Simulation summary

Within DFT (r2SCAN), TiRhPt [P63/mmc] is found to have an enthalpy of formation of -0.9 eV/atom.
Within optB88-vdW, MgPb2SSe2 [P-3m1] is found to have an enthalpy of formation of -0.9 eV/atom.
Sm(NO3)3·6H2O [#2] was studied in r²SCAN+rVV10, where its enthalpy of formation equals -1.1 eV/atom. In the lab, it shows a formation enthalpy of -3065 kJ/mol for Sm(NO3)3(H2O)6 (hexahydrate).
Within DFT (PBEsol), Sr6N2BiSb [#225] is found to have an enthalpy of formation of -1.0 eV/atom.
Within DFT (r2SCAN), Ca3Ag3Au2 [#189] is found to have an enthalpy of formation of -0.5 eV/atom.
Within DFT (r2SCAN), Mg2Mn2SnSb [#99] is found to have an enthalpy of formation of -0.2 eV/atom.
V4InC2S [#187] was studied in DFT (r2SCAN), where its enthalpy of formation equals -0.7 eV/atom.
HfTiMnRh [#99] was studied in RPA@r²SCAN, where its enthalpy of formation equals -0.6 eV/atom.
Within DFT (r2SCAN), Zr2Co2Ir [#71] is found to have an enthalpy of formation of -0.4 eV/atom.
ThFe2As2 [#139] (ISPIN = 1) was studied in DFT (r2SCAN), where its enthalpy of formation equals -0.5 eV/atom.
BeCl2·4H2O [#14] was studied in r²SCAN+rVV10, where its enthalpy of formation equals -1.3 eV/atom. Measurements on BeCl2(H2O)4 (phase not stated) find a formation enthalpy of -1808.3 kJ/mol (298 K).
ScPd5Sb [#123] was studied in DFT (r2SCAN), where its enthalpy of formation equals -0.7 eV/atom.
Within hybrid DFT (HSE06), Ba3TiO5 [#215] is found to have an enthalpy of formation of -3.0 eV/atom.
Ho4Sb3 [I-43d] was studied in r²SCAN+rVV10, where its enthalpy of formation equals -1.2 eV/atom.
Within r²SCAN+rVV10, HgMnTe2 [#160] is found to have an enthalpy of formation of -0.3 eV/atom.
Within DFT (PBEsol), CdIn2GeO6 [R-3] is found to have an enthalpy of formation of -1.5 eV/atom.
Within AM05, Rb3K2LiP2 [R-3m] (remark: doubtful: it includes the strain energy of another functional's geometry) is found to have an enthalpy of formation of -0.2 eV/atom.
KCuHg2Cl8 [#2] was studied in r²SCAN+rVV10, where its enthalpy of formation equals -1.0 eV/atom.
Sc12Fe6Ga [Im-3] was studied in DFT (r2SCAN), where its enthalpy of formation equals -0.1 eV/atom.
Na2CoRh4B4 [#69] was studied in DFT (r2SCAN), where its enthalpy of formation equals -0.3 eV/atom.
Nb4C2SnS [P-6m2] was studied in hybrid DFT (HSE06), where its enthalpy of formation equals -0.8 eV/atom.
Within DFT (r2SCAN), CaZnAl3 [#119] is found to have an enthalpy of formation of -0.3 eV/atom.
orthorhombic CaCl2 [Pnnm] was studied in r²SCAN+rVV10, where its enthalpy of formation equals -2.8 eV/atom. Experimentally, it has a formation enthalpy of -795.1 kJ/mol (298 K, Kubaschewski thermochemical tables).
Within DFT (r2SCAN), La4Mg3Sn [#166] is found to have an enthalpy of formation of -0.3 eV/atom.
ThOsSi3 [#107] was studied in DFT (r2SCAN), where its enthalpy of formation equals -0.7 eV/atom.
Within DFT (r2SCAN), Ca2HfSiO6 [#14] is found to have an enthalpy of formation of -3.4 eV/atom.
BeB2S4 [I-4] was studied in DFT (PBEsol), where its enthalpy of formation equals -0.6 eV/atom.
Within DFT (PBEsol), CsCl-type cadmium monoxide is found to have an enthalpy of formation of -0.7 eV/atom. Experimentally, CdO (cubic, Fm-3m) has a formation enthalpy of -60.86 kcal/mol (298 K).
InC4O2F2 [#2] was studied in SevenNet-l3i5 (machine-learned potential) (remark: doubtful: it includes the strain energy of another functional's geometry), where its enthalpy of formation equals -0.9 eV/atom.
Within r²SCAN+U, La2CoInO6 [#14] is found to have an enthalpy of formation of -2.7 eV/atom.
Sr4Mg4Ga3Sn [#6] was studied in DFT (LDA) (remark: doubtful: it includes the strain energy of another functional's geometry), where its enthalpy of formation equals -0.4 eV/atom.
Within DFT (r2SCAN), SrCeCu2Si2 [#164] is found to have an enthalpy of formation of -0.5 eV/atom.